tetragonal YTiGe (space group P4/nmm)
functional: a learned potential, quasi-harmonic to first order, on a structure that the potential relaxed and DFT didn't
mean linear thermal expansion at 300 K by a learned potential: 8.4 10⁻⁶/K
mean linear thermal expansion from 300 to 1000 K by a learned potential: 8.8 10⁻⁶/K
mean Grüneisen parameter at 300 K by a learned potential: 1.28
thermal pressure coefficient at 300 K by a learned potential: 2.40 MPa/K
thermal expansion along a at 300 K by a learned potential: 9.0 10⁻⁶/K
thermal expansion along b at 300 K by a learned potential: 9.0 10⁻⁶/K

hexagonal Nb3AsTe3 (space group P63/m)
functional: a learned potential, quasi-harmonic to first order, on a structure that the potential relaxed and DFT didn't
mean linear thermal expansion at 300 K by a learned potential: 8.5 10⁻⁶/K
mean linear thermal expansion from 300 to 1000 K by a learned potential: 8.8 10⁻⁶/K
mean Grüneisen parameter at 300 K by a learned potential: 1.19
thermal pressure coefficient at 300 K by a learned potential: 1.97 MPa/K
thermal expansion along a at 300 K by a learned potential: 5.9 10⁻⁶/K
thermal expansion along b at 300 K by a learned potential: 5.9 10⁻⁶/K

orthorhombic LaMgAl2 (space group Cmcm)
functional: a learned potential, quasi-harmonic to first order, on a structure that the potential relaxed and DFT didn't
mean linear thermal expansion at 300 K by a learned potential: 11.4 10⁻⁶/K
mean linear thermal expansion from 300 to 1000 K by a learned potential: 12.1 10⁻⁶/K
mean Grüneisen parameter at 300 K by a learned potential: 1.28
thermal pressure coefficient at 300 K by a learned potential: 2.01 MPa/K
thermal expansion along a at 300 K by a learned potential: 13.1 10⁻⁶/K
thermal expansion along b at 300 K by a learned potential: 10.1 10⁻⁶/K

ThAlGeSi (space group Cmcm)
functional: PET-OMat, quasi-harmonic to first order (on a structure that the potential relaxed and DFT didn't)
mean linear thermal expansion at 300 K by a learned potential: 10.2 10⁻⁶/K
mean Grüneisen parameter at 300 K by a learned potential: 1.34
thermal expansion along a at 300 K by a learned potential: 20.8 10⁻⁶/K
thermal expansion along b at 300 K by a learned potential: 8.2 10⁻⁶/K
thermal expansion along c at 300 K by a learned potential: 1.5 10⁻⁶/K

SrOs4As12 (space group Im-3)
functional: a learned potential, quasi-harmonic to first order, on a structure that the potential relaxed and DFT didn't
mean linear thermal expansion at 300 K by a learned potential: 7.4 10⁻⁶/K
mean linear thermal expansion from 300 to 1000 K by a learned potential: 7.8 10⁻⁶/K
mean Grüneisen parameter at 300 K by a learned potential: 1.50
thermal pressure coefficient at 300 K by a learned potential: 3.17 MPa/K
thermal expansion along a at 300 K by a learned potential: 7.4 10⁻⁶/K
thermal expansion along b at 300 K by a learned potential: 7.4 10⁻⁶/K

rhombohedral Al3VO7 (space group R3m)
functional: PET-OMat, quasi-harmonic to first order (on a structure that the potential relaxed and DFT didn't)
mean linear thermal expansion at 300 K by a learned potential: 1.4 10⁻⁶/K
mean linear thermal expansion from 300 to 1000 K by a learned potential: 3.0 10⁻⁶/K
mean Grüneisen parameter at 300 K by a learned potential: 0.25
thermal expansion along a at 300 K by a learned potential: 1.0 10⁻⁶/K
thermal expansion along b at 300 K by a learned potential: 1.0 10⁻⁶/K
thermal expansion along c at 300 K by a learned potential: 2.2 10⁻⁶/K

cubic VOsSb (space group F-43m)
functional: PET-OMat, quasi-harmonic to first order (on a structure that the potential relaxed and DFT didn't)
mean linear thermal expansion at 300 K by a learned potential: 7.9 10⁻⁶/K
mean linear thermal expansion from 300 to 1000 K by a learned potential: 8.2 10⁻⁶/K
mean Grüneisen parameter at 300 K by a learned potential: 1.91
thermal expansion along a at 300 K by a learned potential: 7.9 10⁻⁶/K
thermal expansion along b at 300 K by a learned potential: 7.9 10⁻⁶/K
thermal expansion along c at 300 K by a learned potential: 7.9 10⁻⁶/K

layered LiCoO2 (space group R-3m)
functional: a learned potential, quasi-harmonic to first order, on a structure that the potential relaxed and DFT didn't
mean linear thermal expansion at 300 K by a learned potential: 11.2 10⁻⁶/K
mean Grüneisen parameter at 300 K by a learned potential: 1.40
thermal pressure coefficient at 300 K by a learned potential: 5.10 MPa/K
thermal expansion along a at 300 K by a learned potential: 8.0 10⁻⁶/K
thermal expansion along b at 300 K by a learned potential: 8.0 10⁻⁶/K
thermal expansion along c at 300 K by a learned potential: 17.7 10⁻⁶/K
measured: linear thermal expansion coefficient 13 10⁻⁶/K (polycrystal, 95% dense, 323 to 673 K, dilatometry)

trigonal BaCu2S2 (space group P-3m1)
functional: a learned potential, quasi-harmonic to first order, on a structure that the potential relaxed and DFT didn't
mean linear thermal expansion at 300 K by a learned potential: 23.8 10⁻⁶/K
mean Grüneisen parameter at 300 K by a learned potential: 2.43
thermal pressure coefficient at 300 K by a learned potential: 4.73 MPa/K
thermal expansion along a at 300 K by a learned potential: 31.1 10⁻⁶/K
thermal expansion along b at 300 K by a learned potential: 31.1 10⁻⁶/K
thermal expansion along c at 300 K by a learned potential: 9.1 10⁻⁶/K

LaRu2Ge2 (space group I4/mmm)
functional: PET-OMat, quasi-harmonic to first order (on a structure that the potential relaxed and DFT didn't)
mean linear thermal expansion at 300 K by a learned potential: 9.5 10⁻⁶/K
mean Grüneisen parameter at 300 K by a learned potential: 1.60
thermal expansion along a at 300 K by a learned potential: 3.9 10⁻⁶/K
thermal expansion along b at 300 K by a learned potential: 3.9 10⁻⁶/K
thermal expansion along c at 300 K by a learned potential: 20.8 10⁻⁶/K

Ba3Hf2Ta2O12 (space group P-4m2)
functional: PET-OMAD, quasi-harmonic to first order (on a structure that the potential relaxed and DFT didn't)
mean linear thermal expansion at 300 K by a learned potential: 5.1 10⁻⁶/K
mean linear thermal expansion from 300 to 1000 K by a learned potential: 6.1 10⁻⁶/K
mean Grüneisen parameter at 300 K by a learned potential: 1.13
thermal expansion along a at 300 K by a learned potential: 4.4 10⁻⁶/K
thermal expansion along b at 300 K by a learned potential: 4.4 10⁻⁶/K
thermal expansion along c at 300 K by a learned potential: 6.5 10⁻⁶/K

tetragonal MgCu4Zn8 (space group I4/mmm)
functional: a learned potential, quasi-harmonic to first order, on a structure that the potential relaxed and DFT didn't
mean linear thermal expansion at 300 K by a learned potential: 20.4 10⁻⁶/K
mean Grüneisen parameter at 300 K by a learned potential: 2.04
thermal pressure coefficient at 300 K by a learned potential: 5.69 MPa/K
thermal expansion along a at 300 K by a learned potential: 19.3 10⁻⁶/K
thermal expansion along b at 300 K by a learned potential: 19.3 10⁻⁶/K
thermal expansion along c at 300 K by a learned potential: 22.7 10⁻⁶/K